Computed values

Na$_3$TeO$_3$F$_3$ (No. 146) by HSE06 -> computed electronic band gap 4.55 eV
c-silicon by r²SCANh -> computed electronic band gap 1.19 eV [lab value: band gap 1.17 eV (diamond cubic, 0 K, literature experimental gap versus temperature)]